Computed values

With r²SCAN, we obtain for TiW (Amm2) a percent change of axes for 1 percent of volume (a) of 0.32, a percent change of axes for 1 percent of volume (b) of 0.34 and a percent change of axes for 1 percent of volume (c) of 0.34.

With r2SCAN+rVV10, we obtain for Sr3Ag6Sb5 (Pmmn) a states at Fermi level with spin-orbit coupling of 0.29 per eV per atom.

Calculations on CaPdSi$_2$ (Cmcm) with r²SCAN yield an interband ε2 (0.5 eV) of 34, an interband ε2 (0.75 eV) of 24, an interband ε2 (1 eV) of 24, an interband ε2 (1.25 eV) of 16, an interband ε2 (1.5 eV) of 11 and an interband ε2 (2 eV) of 8.3.

With r2SCAN+rVV10 shifted to the HSE06 gap, we obtain for BaAg$_2$GeTe$_3$S (P1) a calculated onset above band gap of 0.04 eV, an onset of direct absorption at 10 per μm of 2.14 eV, a direct absorption at 589 nm of 8.6 per μm and an efficiency of an ideal solar cell 0.5 μm thick by direct absorption of 15.2 %.

Calculations on MnFe$_3$Co$_3$Pt (Pmm2) with PBEsol+DMFT yield a largest lasting moment of a d shell in the paramagnet of 3.285 μB and a largest instantaneous moment of a d shell of 3.518 μB.

Calculations on Hg$_3$ZnSe$_4$ (I$\bar{4}$2m) with the study of doping limits (r2SCAN+rVV10, against HSE06's band edges) yield a n-type doping limit below the conduction-band bottom of -0.74 eV and a p-type doping limit above the valence-band top of -0.13 eV.

Calculations on CaRhPtSi$_2$ (I$\bar{4}$m2) with r²SCAN yield a reflectance (450 nm) of 39 %, a reflectance (550 nm) of 49 %, a reflectance (633 nm) of 59 % and a reflectance (650 nm) of 60 %.

With r2SCAN+rVV10, we obtain for La$_4$SnTeSe$_2$ (Imma) a formation energy of -1.85 eV/atom.

With r2SCAN+rVV10, we obtain for Ag$_2$AlTeSe$_4$ (P1) a formation energy of -0.27 eV/atom.

With r2SCAN+rVV10, we obtain for K$_2$CuNbS$_4$ (Fddd) a volume of 25.6 Å³/atom. In the lab, K2CuNbS4 (Fddd) shows a volume of 26.50 Å³/atom (diffraction).

With r2SCAN+D4, we obtain for PbFe$_{12}$O$_{19}$ (P6$_3$/mmc) a spin moment of Fe of 3.82 μB and a spin moment of O of 0.42 μB.

With r2SCAN+rVV10, we obtain for the BaMg$_2$Se$_3$(001) surface (Immm) (outermost layer BaSe, subsurface Mg, from the bulk band edges) a surface ionization energy of 4.43 eV.

Calculations on glassy Hf$_{0.58}$Al$_{0.37}$Y$_{0.05}$O$_{1.79}$ with r2SCAN with HSE06's shift (remark: a learned potential made the glass) yield a calculated Tauc gap of 5.685 eV and a refractive index at 633 nm of 1.960.

Calculations on the marinite Li$_2$Mn(SO$_4$)$_2$(100) surface (outermost layer O (out of SO), subsurface S (out of SO) and O, from the bulk band edges) with r2SCAN+U yield a surface electron affinity of 3.66 eV.

With r2SCAN+U, we obtain for quadruple perovskite LuCu$_3$Fe$_4$O$_{12}$ a mean electron effective mass of 13.00 m_e.

With r2SCAN+U, we obtain for Na$_2$Mn$_3$Cl$_8$ (R$\bar{3}$m) a rms displacement along one axis at 0 K (Na) of 0.077 Å, a rms displacement along one axis at 0 K (Mn) of 0.053 Å and a rms displacement along one axis at 0 K (Cl) of 0.061 Å.

With r2SCAN+U+rVV10 shifted to the HSE06 gap, we obtain for MnPoI$_6$ (P$\bar{3}$1m) a refractive index at 589 nm (across c) of 2.90 and a refractive index at 589 nm (along c) of 3.01.

With r²SCAN, we obtain for Sc$_3$FeGa$_3$ (C2/m) a net magnetic moment of 0.00 μB/atom.

With r2SCAN, against HSE06's band edges, we obtain for $\mathrm{Co_{Al}}$ in GaAl$_3$P$_4$ (P$\bar{4}$3m) a defect's donor level, below the conduction-band bottom of 1.86 eV, a defect's acceptor level, above the valence-band top of 0.74 eV, a defect's deepest level, from the nearer band edge of 0.74 eV, a peak of the defect's emission of 1.29 eV and a defect's classical barrier to capture of 1.47 eV.

Calculations on 3R-CuInO$_2$ with HSE06 + spin-orbit coupling yield a undoped conductivity over relaxation time (a, 900 K) of 0.00052 ×10¹⁸ per Ω m s and a undoped conductivity over relaxation time (c, 900 K) of 0.00035 ×10¹⁸ per Ω m s.

Calculations on Cs$_2$UO$_2$Cl$_4$ (C2/m) with r2SCAN shifted to the HSE06 gap + spin-orbit coupling yield an onset of direct absorption at 1 per μm of 4.11 eV, a calculated onset above band gap of 0.19 eV, an onset of direct absorption at 10 per μm of 4.37 eV, a direct absorption at 589 nm of 0.00 per μm and an efficiency of an ideal solar cell 0.5 μm thick by direct absorption of 0.0 %.

With r²SCAN, we obtain for the (112) surface of tetragonal YNbO4 (I41/a) (ending in O over 2 O) an outer atoms move out from slab middle (O) of -0.08 Å.

Calculations on Ca$_4$CuAg (C2/c) with r²SCAN yield a states at the Fermi level of 0.70 per eV per atom.

Calculations on Bi$_2$Te$_2$S (R3m) with r2SCAN+rVV10 (remark: without LO-TO splitting) yield a highest zone-center phonon frequency of 208 cm-1.